Compound, Symmetry, Theory, Calculated band gap Eg [eV], experiment
BaO6SrWZn, No. 216, HSE06, 4.5, "BaO6SrWZn (Fm-3m): band gap = 3.5 eV (powder, 295 K, diffuse reflectance)"